Cs₂PbBr₆ (space group No. 225) | r2SCAN+rVV10 | volume per atom: 35.6 A^3/atom
Ta₆W₅Ru (space group No. 71) | PET-OMat-S (machine-learned potential) | volume per atom: 16.9 A^3/atom
chalcopyrite CuGaSe₂ | r2SCAN meta-GGA | volume per atom: 21.8 A^3/atom; vs expt.: volume = 21.76 Å³/atom (293 K, diffraction)
Pd4Au5Zn2 (space group P2/m) | r2SCAN meta-GGA | volume per atom: 16.0 A^3/atom
NaBaBr3 (space group Cmcm) | r2SCAN meta-GGA | volume per atom: 32.2 A^3/atom
SrVF6 (space group P-1) | r2SCAN+U | volume per atom: 12.5 A^3/atom
Yb₂MnS₄ thiospinel | r2SCAN meta-GGA | volume per atom: 23.4 A^3/atom
Gd₃O (space group No. 182) | optPBE-vdW | volume per atom: 24.3 A^3/atom
FePbTeO₆ (space group No. 162) | r2SCAN meta-GGA | volume per atom: 15.0 A^3/atom
Ca₂Ag₂SiO₅ (space group No. 5), treated as non-magnetic | r2SCAN meta-GGA | volume per atom: 15.4 A^3/atom
L12 Pt₃Sn | revTPSS | volume per atom: 16.0 A^3/atom; vs expt.: volume = 16.00 Å³/atom (diffraction)
K₂ErSbTe₄ (space group No. 10) | r2SCAN+rVV10 | volume per atom: 34.7 A^3/atom